{"formula": "Ni8Pd", "sg": "I4/mmm", "xc": "r2SCAN", "ρλ along the worst axis [×10⁻¹⁶ Ω m²]": 6.21, "current spin polarization [%]": 40}
{"formula": "PbHg2ZnTe4", "sg": "P3m1", "xc": "r²SCAN+SOC", "ΔE_f [eV/atom]": -0.27}
{"formula": "Ag3PSe4", "sg": "Pmn21", "xc": "r2SCAN", "largest linear electro-optic coefficient [pm/V]": 3.49, "maximum n³r [pm/V]": 82.9, "maximum electro-optic figure of merit n³r/ε (ε along the field) [pm/V]": 7.00}
{"formula": "CuScTe2", "sg": "C2/m", "case": "free carriers (electrons)", "xc": "r²SCAN + SOC", "remark": "The undoped crystal's own electrons and holes change the coefficient by 10 μV/K or more up to 10¹⁹ per cm³ at 300 K, up to 10²⁰ at 600 K and up to 10²⁰ at 900 K, and the second set's often at heavier doping and lower temperature too. Those values, of which some even have their sign reversed, hang on the gap, and on giving electrons and holes the same relaxation time. r2SCAN usually makes a gap too narrow. HSE06 gives these bands a gap of 0.48 eV", "600 K Seebeck coefficient when doped to 1e+18 carriers per cubic centimeter [uV/K]": 46, "600 K Seebeck coefficient when doped to 1e+19 carriers per cubic centimeter [uV/K]": -19, "600 K Seebeck coefficient when doped to 1e+20 carriers per cubic centimeter [uV/K]": -232, "600 K Seebeck coefficient when doped to 1e+21 carriers per cubic centimeter [uV/K]": -122}
{"formula": "I-43d Cu15Si4(110) on R-3c GaF3(10-14)", "xc": "r²SCAN+rVV10", "shortest distance across the interface [Å]": 1.99, "potential step due to the interface dipole [eV]": -2.38}
{"formula": "PbZnCl4", "sg": "I41/amd", "xc": "r²SCAN+rVV10", "electric field gradient (EFG) V_zz at lead nuclei [×10²¹ V/m²]": 0.28, "EFG asymmetry (Pb)": 0.00, "electric field gradient (EFG) V_zz at zinc nuclei [×10²¹ V/m²]": -2.12, "EFG asymmetry (Zn)": 0.00, "modulus of the zinc nuclear quadrupole coupling e²Qq/h [MHz]": 6.25, "position of the highest-frequency peak in the zinc NQR spectrum [MHz]": 1.87}
{"formula": "Ca4RuZn", "sg": "C2/c", "xc": "r2SCAN", "modulus of the zinc nuclear quadrupole coupling e²Qq/h [MHz]": 3.19, "position of the highest-frequency peak in the zinc NQR spectrum [MHz]": 0.956}
{"formula": "MnCo3", "sg": "P4/mmm", "xc": "r2SCAN", "manganese site moment [μ_B]": 3.36, "experimental value": "Co0.75Mn0.25 (alloy, Fm-3m): ordered moment = 0.21 μB (for Mn, average moment)"}
{"formula": "Y3InSe6", "sg": "Cmc21", "xc": "r²SCAN+rVV10", "hole effective mass along a [m_e]": 0.24, "hole effective mass along [001] [m_e]": 1.1, "b-axis hole effective mass [m_e]": 13}
{"formula": "monoclinic hafnium oxide", "case": "Ca_Hf-Cu_i associate", "xc": "HSE06", "pairing energy (positive = bound) for Fermi level in the middle of the gap [eV]": 0.96, "pairing energy (positive = bound) for Fermi level at the conduction band minimum [eV]": 0.11}
{"formula": "Ba4AuBi2", "sg": "R-3m", "xc": "r²SCAN+rVV10", "density of states at the Fermi energy including spin-orbit interaction [per eV per atom]": 0.74}
{"formula": "TiAu6In", "sg": "C2/m", "xc": "r2SCAN", "density of states at the Fermi energy including spin-orbit interaction [per eV per atom]": 0.27}
{"formula": "Rh2MnIn", "sg": "P4/mmm", "xc": "r2SCAN", "wavelength of the dip in R(λ) [nm]": 390, "R_min at the reflectivity dip [%]": 41}
{"formula": "VCr", "sg": "C2/c", "xc": "r2SCAN", "volume [Å³ per atom]": 12.2}
{"formula": "TiRu2", "sg": "Fd-3m", "xc": "AM05", "remark": "without LO-TO splitting", "highest optical phonon frequency at Γ [cm^-1]": 330}
{"formula": "L12-ordered CoPt3", "xc": "r2SCAN", "mass density [g/cm3]": 18.44, "energy relative to competing phases [meV/atom]": -3, "cohesive energy per atom [eV/atom]": 5.58, "DOS(E_F) [per eV per atom]": 0.79}